Calculations on a neutral F vacancy in RbK2H2F in I4/mmm (30-atom cell) with DFT (PBEsol) yield a calculated max. energy gap near E<sub>F</sub> of 2.328 eV and a calculated occupied-unoccupied gap of 0.710 eV.

With DD-RSH-CAM+SOC, we obtain for Ga-site In (site 2 of 2) in gallium aluminum phosphide Ga<sub>4</sub>Al<sub>3</sub>P<sub>7</sub> in Imm2 (1/8 substitution) a calculated max. energy gap near E<sub>F</sub> of 2.223 eV and a calculated occupied-unoccupied gap of 2.223 eV.

Calculations on neutral interstitial Ba in barium indium vanadium fluoride BaInVF<sub>6</sub> in P3m1 (supercell of 27 atoms) with DFT (PBEsol) yield a calculated max. energy gap near E<sub>F</sub> of 1.006 eV and a calculated occupied-unoccupied gap of 0.000 eV.

With HSE06 hybrid DFT, we obtain for a neutral Te vacancy (site 1 of 3) in Sr2GeTe4 in Ama2 (28-atom cell) a calculated max. energy gap near E<sub>F</sub> of 1.148 eV and a calculated occupied-unoccupied gap of 1.148 eV.

With DD-RSH-CAM, we obtain for fergusonite LaNbO<sub>4</sub> in C2/c a calculated max. energy gap near E<sub>F</sub> of 6.634 eV and a calculated occupied-unoccupied gap of 6.634 eV. When it is measured, the band gap is 4.35 eV (monoclinic fergusonite, powder, UV-vis diffuse reflectance).

Calculations on a neutral Hf vacancy defect (site 2 of 2) in hafnium tin oxide HfSnO<sub>4</sub> in Pmmm (supercell of 24 atoms) with r2SCAN meta-GGA yield a calculated max. energy gap near E<sub>F</sub> of 1.242 eV and a calculated occupied-unoccupied gap of 0.000 eV.

Calculations on Zn substituting for Tl (next to 3 F and 3 O) in Tl3TeO3F3 in R3 (1 in 9) with DFT-LDA (remark: doubtful: the moment doesn't fit the electron count, so bands are partly filled on this k-mesh) yield a calculated max. energy gap near E<sub>F</sub> of 1.286 eV and a calculated occupied-unoccupied gap of 0.000 eV.

With HSE06 hybrid DFT, we obtain for In-site Zr in barium indium oxide Ba<sub>3</sub>In<sub>2</sub>O<sub>6</sub> in I4/mmm (1/6 substitution) a calculated max. energy gap near E<sub>F</sub> of 2.006 eV and a calculated occupied-unoccupied gap of 0.000 eV. Experiment gives undoped Ba3In2O6 (tetragonal, I4/mmm) a band gap of 2.8 eV (powder).

Calculations on AlBBaF<sub>2</sub>O<sub>3</sub> in P-62c with HSE06 hybrid DFT yield a calculated max. energy gap near E<sub>F</sub> of 8.177 eV and a calculated occupied-unoccupied gap of 8.177 eV. Experimentally, AlBBaF2O3 (P-62c) has an optical gap of 7.52 eV (UV absorption edge).

With HSE06 hybrid DFT, we obtain for the magnesium vanadium zinc oxide Mg<sub>6</sub>VZnO<sub>8</sub> in P4/mmm (remark: doubtful) a calculated max. energy gap near E<sub>F</sub> of 1.699 eV.

With r2SCAN+rVV10, we obtain for Cd-site Zn in CdGe<sub>2</sub>MgP<sub>4</sub> in I-4 (1/5 substitution) a calculated max. energy gap near E<sub>F</sub> of 1.690 eV and a calculated occupied-unoccupied gap of 1.690 eV.

With r2SCAN meta-GGA, we obtain for a neutral S-on-Hg antisite (site 2 of 3) in magnesium cadmium mercury sulfide MgCdHg<sub>6</sub>S<sub>8</sub> in P-42m (supercell of 32 atoms) a calculated max. energy gap near E<sub>F</sub> of 0.651 eV and a calculated occupied-unoccupied gap of 0.651 eV.

With DFT (PBEsol), we obtain for a neutral He interstitial in rubidium rhenium chloride Rb<sub>2</sub>ReCl<sub>6</sub> in Fm-3m (supercell of 36 atoms) (remark: not the ground state) a calculated max. energy gap near E<sub>F</sub> of 0.815 eV and a calculated occupied-unoccupied gap of 0.815 eV.

With HISS+SOC, we obtain for a neutral Cd-on-Zn antisite in magnesium cadmium zinc telluride Mg<sub>2</sub>CdZnTe<sub>4</sub> in Amm2 (supercell of 48 atoms) a calculated max. energy gap near E<sub>F</sub> of 2.370 eV and a calculated occupied-unoccupied gap of 2.370 eV.

With SG4, we obtain for Ga-site Pb in silver zinc gallium selenide AgZn<sub>2</sub>GaSe<sub>4</sub> in Pm (1/4 substitution) a calculated max. energy gap near E<sub>F</sub> of 0.622 eV and a calculated occupied-unoccupied gap of 0.000 eV.

With HISS, we obtain for Pd substituting for Zn in Cu2ZnSiS4 in Pmn21 (1 in 4) a calculated max. energy gap near E<sub>F</sub> of 2.113 eV and a calculated occupied-unoccupied gap of 0.913 eV. Measurements on undoped Cu2ZnSiS4 (orthorhombic, wurtzite-derived, Pmn21) find a band gap of 3.04 eV.

Calculations on the cadmium mercury telluride CdHg<sub>2</sub>Te<sub>3</sub> in Pmm2 with HSE06 hybrid DFT yield a calculated max. energy gap near E<sub>F</sub> of 0.422 eV and a calculated occupied-unoccupied gap of 0.422 eV.

Calculations on Ge11Si in C2 with B1WC (remark: doubtful: the step to a band edge, which was taken from another method's bands, may not hold here) yield a calculated max. energy gap near E<sub>F</sub> of 0.921 eV and a calculated occupied-unoccupied gap of 0.921 eV.

With HSE06 hybrid DFT, we obtain for a neutral F vacancy defect (site 2 of 3) in a sheet of F<sub>8</sub>MgO<sub>2</sub>V<sub>2</sub> (supercell of 26 atoms) a calculated max. energy gap near E<sub>F</sub> of 3.279 eV, a calculated occupied-unoccupied gap of 0.437 eV, a net spin magnetic moment per cell of 1 μB and a largest on-site spin moment of 0.368 μB.

Calculations on the indium gallium nitride In<sub>6</sub>GaN<sub>7</sub> in Imm2 with B3LYP yield a calculated max. energy gap near E<sub>F</sub> of 1.092 eV and a calculated occupied-unoccupied gap of 1.092 eV.

Calculations on Si-site Ge (site 5 of 5) in C<sub>8</sub>Si<sub>7</sub>Sn in Pmm2 (with 3.57% germanium) with HSE06 hybrid DFT yield a calculated max. energy gap near E<sub>F</sub> of 1.814 eV and a calculated occupied-unoccupied gap of 1.814 eV.

Calculations on Ba<sub>2</sub>GeSe<sub>4</sub> in P2<sub>1</sub>/m with M11-L yield a calculated max. energy gap near E<sub>F</sub> of 1.819 eV and a calculated occupied-unoccupied gap of 1.819 eV.

Calculations on Au-site Mg in gold niobium telluride Au<sub>3</sub>NbTe<sub>4</sub> in P-43m (1/12 substitution) with DFT (PBEsol) yield a calculated max. energy gap near E<sub>F</sub> of 0.666 eV and a calculated occupied-unoccupied gap of 0.000 eV.

Calculations on S-site Bi in sphalerite (SZn) (1/16 substitution) with HSE06 hybrid DFT yield a calculated max. energy gap near E<sub>F</sub> of 2.118 eV and a calculated occupied-unoccupied gap of 0.000 eV. In the lab, SZn (sphalerite, F-43m) shows a band gap of 3.8 eV (p-type).

With DFT (PBEsol), we obtain for a neutral Ge-on-Hf antisite (site 2 of 2) in GeHf<sub>3</sub>O<sub>8</sub> in P2/m (supercell of 24 atoms) a calculated max. energy gap near E<sub>F</sub> of 1.861 eV and a calculated occupied-unoccupied gap of 1.861 eV.

Calculations on the potassium barium tin iodide K<sub>2</sub>BaSnI<sub>6</sub> in R3 with HSE06 hybrid DFT yield a calculated max. energy gap near E<sub>F</sub> of 3.635 eV and a calculated occupied-unoccupied gap of 3.635 eV.

With HSE06+D3(BJ), we obtain for the hafnium zirconium sulfide Hf<sub>4</sub>ZrS<sub>10</sub> in P-3m1 a calculated max. energy gap near E<sub>F</sub> of 1.439 eV and a calculated occupied-unoccupied gap of 1.439 eV.

Calculations on Be<sub>2</sub>SSe<sub>4</sub>Zn<sub>3</sub> in Cm with evGW0@r2SCAN yield a calculated max. energy gap near E<sub>F</sub> of 3.689 eV and a calculated occupied-unoccupied gap of 3.689 eV.

With r2SCAN meta-GGA, we obtain for P-site Se (next to 2 Ga and 2 In) in indium gallium aluminum phosphide InGa<sub>2</sub>Al<sub>2</sub>P<sub>5</sub> in I-4m2 (with 20% selenium) a calculated max. energy gap near E<sub>F</sub> of 1.486 eV and a calculated occupied-unoccupied gap of 0.000 eV.

With r2SCAN meta-GGA, we obtain for a titanium-for-uranium substitution in tetragonal Ca1 F8 Li1 U1 in I$\bar{4}$ (1 out of 4) a calculated max. energy gap near E<sub>F</sub> of 1.400 eV and a calculated occupied-unoccupied gap of 0.000 eV.

Calculations on Al<sub>7</sub>As<sub>8</sub>Cd<sub>2</sub>GeS<sub>2</sub> in Cm (large pair separation) with HSE06 hybrid DFT (remark: doubtful: the moment doesn't fit the electron count, so bands are partly filled on this k-mesh) yield a calculated max. energy gap near E<sub>F</sub> of 0.998 eV, a calculated occupied-unoccupied gap of 0.000 eV, a net spin magnetic moment per cell of 1 μB and a largest on-site spin moment of 0.119 μB.

Calculations on a neutral O interstitial in AsNaSSe in Cc (supercell of 32 atoms) with HSE12 yield a calculated max. energy gap near E<sub>F</sub> of 1.904 eV and a calculated occupied-unoccupied gap of 1.904 eV.